Simulation summary

Q: What does DFT (r2SCAN) give for HfPdKF7 in Pnna, no. 52?
A: The bulk modulus is 44 GPa.

Q: What does DFT (r2SCAN) give for α-lanthanum disulfide in P21/c, no. 14?
A: The elastic constant (C11) is 143 GPa, the elastic constant (C12) is 54.6 GPa, the elastic constant (C13) is 43.6 GPa, the elastic constant (C22) is 118 GPa, the elastic constant (C23) is 44.0 GPa and the elastic constant (C33) is 122 GPa.

Task: estimate the r²SCAN+SOC result for electrons in PdHg2Rb2Cl8 in C2/m, no. 12.
Answer: Seebeck coefficient at 900 K (doping 1e+18 per cm³) -743 μV/K, Seebeck coefficient at 900 K (doping 1e+19 per cm³) -544 μV/K, Seebeck coefficient at 900 K (doping 1e+20 per cm³) -345 μV/K and Seebeck coefficient at 900 K (doping 1e+21 per cm³) -134 μV/K

Q: What does DFT (r2SCAN) give for BaCa4Pd5 in P4/mmm?
A: The mean Bader charge (Ba) is 1.09 e, the mean Bader charge (Ca) is 1.34 e and the mean Bader charge (Pd) is -1.29 e.

Task: estimate the DFT (r2SCAN) result for Pr3NaGe4O13 in P-1, no. 2.
Answer: bulk modulus 102 GPa

Q: What does DFT (r2SCAN) give for La3Mg4Rh4 in Immm?
A: The formation energy is -0.56 eV/atom.

Q: What does DFT (r2SCAN) give for ZnZr4Sc5 in P4/mmm, no. 123?
A: The plasma frequency is 2.60 eV, the rms Fermi velocity is 2.40 ×10⁵ m/s, the resistivity times mean free path is 19.3 ×10⁻¹⁶ Ω m², the lowest plasma frequency is 1.42 eV, the highest plasma frequency is 3.03 eV and the resistivity times mean free path along best axis is 14.5 ×10⁻¹⁶ Ω m².

Q: What does r²SCAN+U give for VTi2Ba3O8 in P-3m1, no. 164?
A: The shear modulus is 48.5 GPa, the Young's modulus is 124 GPa, the Poisson ratio is 0.27, the density is 5.24 g/cm³, the hydrostatic bulk modulus is 89.2 GPa and the universal anisotropy index is 0.33.

Task: estimate the DFT (r2SCAN) result for Cr2FeIr6 in Fmmm.
Answer: sizes of spin moments (with spin-orbit coupling, Cr) 2.32 μB and sizes of spin moments (with spin-orbit coupling, Fe) 2.95 μB

Task: estimate the r²SCAN+U+rVV10 result for Ge2Te3 in C2/m, no. 12.
Answer: net magnetic moment 0.00 μB/atom

Q: What does r²SCAN+SOC give for electrons in V4Ba3O13 in C2/c, no. 15 (remark: The electrons are so heavy that they may hop rather than move in bands, which the calculation assumes)?
A: The Seebeck coefficient at 600 K (doping 1e+18 per cm³) is -755 μV/K, the Seebeck coefficient at 600 K (doping 1e+19 per cm³) is -557 μV/K, the Seebeck coefficient at 600 K (doping 1e+20 per cm³) is -357 μV/K and the Seebeck coefficient at 600 K (doping 1e+21 per cm³) is -148 μV/K.

Task: estimate the DFT (r2SCAN) result for Au5Cu3 in P4/mmm, no. 123.
Answer: colour CIELAB (L*) 82, colour CIELAB (a*) 3, colour CIELAB (b*) 11 and colour CIELAB (C*) 11

Task: estimate the DFT (r2SCAN) result for Ti2Pt2InBi in I-42d.
Answer: rms displacement along one axis at 298 K (Ti) 0.073 Å, rms displacement along one axis at 298 K (Pt) 0.073 Å, rms displacement along one axis at 298 K (In) 0.077 Å and rms displacement along one axis at 298 K (Bi) 0.074 Å

Q: What does DFT (PBEsol) give for infinite-layer CuCaO2 (+2% axial strain along [100] at fixed cross-section)?
A: The lowest optical phonon at the zone centre (negative if imaginary) is 106.4 cm⁻¹.

Task: estimate the DD-RSH-CAM result for interstitial H in Hf2N2S in Immm.
Answer: transition level above valence band (+1/-1) 2.39 eV and transition level below conduction band (+1/-1) 1.13 eV

Q: What does TM give for Nb5TaS6 in P-31m, no. 162 ((0001) biaxial strain, ε = +3%)?
A: The density of states within about 0.4 eV of the Fermi level is 0.626 states/eV per atom and the mean in-plane stress, positive in tension is 8.217 GPa.

Q: What does DFT (r2SCAN) give for hexagonal gadolinium indate?
A: The rms displacement along one axis at 0 K (Gd) is 0.031 Å, the rms displacement along one axis at 0 K (In) is 0.033 Å and the rms displacement along one axis at 0 K (O) is 0.055 Å.

Q: What does r²SCAN+rVV10 give for LaAsSe in Pnma, no. 62?
A: The bulk modulus is 68 GPa.

Q: What does GFN1-xTB (tight binding) give for PbSi5C6 in P-4m2, no. 115?
A: The lowest optical phonon at the zone centre (negative if imaginary) is 96.82 cm⁻¹.

Task: estimate the r²SCAN+rVV10 result for MoW2Se4S2 in P3m1, no. 156.
Answer: field gradient Vzz (Mo) -8.56 ×10²¹ V/m², field gradient's asymmetry (Mo) 0.00, quadrupole coupling size (Mo) 4.56 MHz and highest NQR line (Mo) 1.37 MHz

Task: estimate the DFT (r2SCAN) result for D022 Ni3Nb (600 K).
Answer: median free path (heat carriers) 8.9 nm, median speed (heat carriers) 2.7 km/s and median lifetime (heat carriers) 3.6 ps

Task: estimate the DFT (PBEsol) result for ReHf3 in Immm, no. 71.
Answer: volume 19.4 Å³/atom

Q: What does DFT (r2SCAN) give for Rb2(H3PO4)(SeO4) in Pc?
A: The rms displacement at 298 K (Rb, a) is 0.153 Å, the rms displacement at 298 K (Rb, b) is 0.154 Å, the rms displacement at 298 K (Rb, c) is 0.156 Å, the rms displacement at 298 K (H, a) is 0.195 Å, the rms displacement at 298 K (H, b) is 0.178 Å and the rms displacement at 298 K (H, c) is 0.187 Å.

Q: What does r²SCAN+rVV10 give for a (1-11)-oriented surface of barium hexafluoroantimonate (BaSb2F12) in P-1, no. 2 (terminated by F over F and F)?
A: The filled surface states above valence top is 0.17 eV and the tensile surface stress averaged over directions is 0.1 N/m.

Q: What does Boltzmann equation in r²SCAN give for alpha-silicon nitride in P31c, no. 159?
A: The share of the lattice thermal conductivity that is tunnelling between modes at 300 K by the Boltzmann equation in r2SCAN is 0.37 %, the ratio of the best direction's lattice thermal conductivity to the worst's at 300 K by the Boltzmann equation in r2SCAN is 1.31, the lattice thermal conductivity in its worst direction at 300 K by the Boltzmann equation in r2SCAN is 139.78 W/(m K), the mean width of the phonons, as a share of their frequency, at 300 K by the Boltzmann equation in r2SCAN is 0.17 %, the mean lattice thermal conductivity at 300 K by the Boltzmann equation in r2SCAN is 154.28 W/(m K) and the mean lattice thermal conductivity in r2SCAN at 300 K in grains of 20 nm is 12.83 W/(m K).
Measurements on it find a thermal conductivity of 59 W/(m K) (300 K).

Q: What does r²SCAN+rVV10 give for Sr2BaNa3Sb3 in Amm2, no. 38?
A: The energy above hull is 1 meV/atom, the cohesive energy is 3.03 eV/atom, the density is 4.23 g/cm³ and the formation energy with spin-orbit coupling is -1.041 eV/atom.

Q: What does DFT (r2SCAN) give for VCuTlCs2Te4 in Pna21, no. 33 (remark: the magnetic order is undecided)?
A: The largest atomic moment is 1.26 μB, the magnetisation is 0.03 T and the lead of parallel spins over the best other order is 0.0 meV per magnetic atom.

Task: estimate the DFT (r2SCAN) result for TaBa2OS3 in Immm, no. 71.
Answer: volume 23.0 Å³/atom

Q: What does DFT (r2SCAN) give for Al3Mg8 in P-1, no. 2?
A: The bulk modulus is 47 GPa.

Task: estimate the r²SCAN+rVV10 result for PaAgFrS3 in Cmcm, no. 63.
Answer: mean Bader charge (Fr) 0.83 e, mean Bader charge (Ag) 0.28 e, mean Bader charge (Pa) 2.21 e and mean Bader charge (S) -1.10 e

Q: What does r²SCAN+rVV10 give for Ba2IrInN in P4/mmm?
A: The nearest neighbours (Ir–N) is 1.87 Å, the nearest neighbours (Ba–N) is 2.97 Å and the nearest neighbours (Ba–In) is 3.52 Å.

Task: estimate the DFT (PBEsol) result for Fe6InGa3Al2 in Cm.
Answer: mean distance from the Fe site to its 12 nearest neighbours 2.621 Å